Calculated properties

TiAuZn₂ (space group F4̄3m)
functional: PBEsol+DMFT
electronic specific heat coefficient: 5.448 mJ/(mol K²)

Ti3MoCo2, (101) film, about 9 Å thick ({310} on the underlying cubic axes), with Rh for the outermost Co
functional: PBEsol+DMFT
electronic specific heat coefficient: 28.584 mJ/(mol K²)

Cr₂Ir (space group Cmcm), -3% biaxial strain parallel to (001)
functional: PBEsol+DMFT
electronic specific heat coefficient: 10.023 mJ/(mol K²)

FeCoSn₄ (space group I422)
functional: PBEsol+DMFT
electronic specific heat coefficient: 18.288 mJ/(mol K²)

TiGa2 (space group I41/amd), (001) surface, 6.0 Å film
functional: PBEsol+DMFT
electronic specific heat coefficient: 3.654 mJ/(mol K²)

Ru₄NiRh₃P₄ (space group P4̄3m)
functional: PBEsol+DMFT
electronic specific heat coefficient: 24.71 mJ/(mol K²)

MgNi₂Si₂, slab model of the (100) surface, ca. 11 Å thick, in the ordered crystal's own setting, outermost Mg sites occupied by Sc
functional: PBEsol+DMFT
electronic specific heat coefficient: 6.985 mJ/(mol K²)

kotulskite (PdTe) (space group P63/mmc), -0.5% biaxial strain in the (0001) plane
functional: PBEsol+DMFT
electronic specific heat coefficient: 2.722 mJ/(mol K²)
lab value: PdTe (P63/mmc): Sommerfeld coefficient = 6.3 mJ/(mol K²) (below 10 K, from the heat capacity, on a polycrystal)

VW₃Se₇Te (space group P3m1)
functional: PBEsol+DMFT
electronic specific heat coefficient: 22.00 mJ/(mol K²)

SrRuGa (space group P4/nmm)
functional: PBEsol+DMFT
electronic specific heat coefficient: 4.662 mJ/(mol K²)

Zr₃Ti₂N₅ (001) surface (space group I4/mmm), film thickness 11.1 Å
functional: PBEsol+DMFT
electronic specific heat coefficient: 11.60 mJ/(mol K²)

vanadium monoxide (VO) (space group P6₃mc)
functional: PBEsol+DMFT
electronic specific heat coefficient: 10.748 mJ/(mol K²)

HfNi₅ (space group F4̄3m)
functional: PBEsol+DMFT
electronic specific heat coefficient: 32.988 mJ/(mol K²)

MnGaAl₃ (space group Imma)
functional: PBEsol+DMFT
electronic specific heat coefficient: 11.760 mJ/(mol K²)

Sc₂FeZnB (space group C2/m)
functional: PBEsol+DMFT
electronic specific heat coefficient: 13.635 mJ/(mol K²)

NiPt3Te4 (space group Fmmm)
functional: PBEsol+DMFT
electronic specific heat coefficient: 3.832 mJ/(mol K²)